Q: What does r²SCAN give for CuFeSe₄ (P2₁/c)?
A: The E above hull is 52 meV/atom, the cohesive energy is 3.32 eV atom⁻¹, the DOS at the Fermi level is 0.48 per eV per atom, the bare electronic specific heat coefficient γ is 6.84 mJ/(mol K²) and the ρ_calc is 6.26 g/cm3.

Q: What does PBEsol+DMFT give for a (100) slab of Co₄Ni₈Cu (C2/m) (3.9 Å film)?
A: The linear specific heat coefficient γ is 615.3 mJ/(mol K²).

Q: What does r²SCAN give for Zr₄AgAu (P4/mmm)?
A: The E above hull is 16 meV/atom, the cohesive energy is 5.12 eV atom⁻¹, the DOS at the Fermi level is 0.47 per eV per atom, the bare electronic specific heat coefficient γ is 6.60 mJ/(mol K²), the ρ_calc is 8.73 g/cm3 and the SOC-corrected formation energy is -0.285 eV atom⁻¹.

Q: What does r²SCAN give for Pd7AuGa2 (I4/mmm)?
A: The E above hull is 70 meV/atom, the cohesive energy is 4.14 eV atom⁻¹, the DOS at the Fermi level is 0.36 per eV per atom, the bare electronic specific heat coefficient γ is 8.5 mJ/(mol K²), the ρ_calc is 11.21 g/cm3 and the SOC-corrected formation energy is -0.357 eV atom⁻¹.

Q: What does PBEsol give for Sc₂O₃ (scandium(III) oxide) (R-3)?
A: The lowest zone-center optical phonon frequency (negative if imaginary) is 192.0 1/cm, the directionally averaged linear coefficient of thermal expansion (CTE) at 300 K is 6.048 ppm/°C, the heat-capacity-weighted average of the mode Grüneisen parameters at 300 K is 1.006, the constant-pressure heat capacity at 300 K is 96.30 J/(mol K) and the entropy S at T = 298.15 K is 82.50 J/(mol K).
In experiments on Sc2O3 (Ia-3), the linear thermal expansion coefficient is 6.4 10⁻⁶/K (300 K) and the standard entropy is 77 J/(mol K) (298.15 K, evaluated compilation). In experiments on Sc2O3 (Mn2O3 type, Ia-3), the heat capacity is 94.2 J/(mol K) (298 K).

Task: estimate the r²SCAN, harmonic, at constant volume result for Ti₉PbSi₂C₆ (P-3m1).
Answer: harmonic heat capacity CV at 298 K (r2SCAN) 338 J/(mol K)

Q: What does r²SCAN give for CaIr₃Ge₇ (R-3c)?
A: The E above hull is 0.0 meV/atom, the cohesive energy is 5.02 eV atom⁻¹, the DOS at the Fermi level is 0.26 per eV per atom, the bare electronic specific heat coefficient γ is 6.8 mJ/(mol K²), the ρ_calc is 10.05 g/cm3 and the SOC-corrected formation energy is -0.414 eV atom⁻¹.

Task: estimate the PBEsol+DMFT result for SrIrCoB₂ (I-4m2).
Answer: linear specific heat coefficient γ 2.645 mJ/(mol K²)

Q: What does r²SCAN+rVV10 give for TlDyTe₂ (R-3m)?
A: The vib. entropy (50 K) is 46.8 J/(mol K), the vib. entropy (100 K) is 100.4 J/(mol K), the vib. entropy (200 K) is 164.8 J/(mol K), the vib. entropy (298 K) is 204.0 J/(mol K), the vib. entropy (600 K) is 273.2 J/(mol K) and the vib. entropy (1000 K) is 324.0 J/(mol K).

Task: estimate the r²SCAN result for Sr2NiPt4Sn3 (P-4m2).
Answer: E above hull 89 meV/atom, cohesive energy 4.77 eV atom⁻¹, DOS at the Fermi level 0.50 per eV per atom, bare electronic specific heat coefficient γ 11.8 mJ/(mol K²), ρ_calc 10.34 g/cm3 and SOC-corrected formation energy -0.671 eV atom⁻¹

Q: What does r²SCAN give for ZrTiAs₂Te₂ (Imm2)?
A: The E above hull is 24 meV/atom, the cohesive energy is 4.31 eV atom⁻¹, the DOS at the Fermi level is 0.11 per eV per atom, the bare electronic specific heat coefficient γ is 1.50 mJ/(mol K²), the ρ_calc is 6.94 g/cm3 and the SOC-corrected formation energy is -0.867 eV atom⁻¹.

Q: What does r²SCAN+U give for Sr₂FeGeO₆ (Fm-3m)?
A: The E above hull is 67 meV/atom, the DOS at the Fermi level is 0.34 per eV per atom, the bare electronic specific heat coefficient γ is 8.1 mJ/(mol K²) and the ρ_calc is 5.86 g/cm3.

Q: What does r²SCAN give for Sc4Rh3Au (Pmmm)?
A: The E above hull is 41 meV/atom, the cohesive energy is 5.46 eV atom⁻¹, the DOS at the Fermi level is 0.49 per eV per atom, the bare electronic specific heat coefficient γ is 9.20 mJ/(mol K²), the ρ_calc is 8.23 g/cm3 and the SOC-corrected formation energy is -0.986 eV atom⁻¹.

Q: What does r²SCAN give for YScNi₂Al (Imm2)?
A: The E above hull is 20 meV/atom, the cohesive energy is 4.74 eV atom⁻¹, the DOS at the Fermi level is 0.59 per eV per atom, the bare electronic specific heat coefficient γ is 6.95 mJ/(mol K²) and the ρ_calc is 5.32 g/cm3.

Q: What does PBEsol+DMFT give for WPd (P4/nmm)?
A: The linear specific heat coefficient γ is 5.602 mJ/(mol K²).

Q: What does r²SCAN+rVV10, quasi-harmonic to first order, at constant pressure, with the electrons' part, if any give for C15 lanthanum dialuminide (LaAl2)?
A: The r2SCAN isobaric heat capacity at 300 K is 72.0 J/(mol K).
Experimentally, it has a heat capacity of 73.71 J/(mol K) (298 K).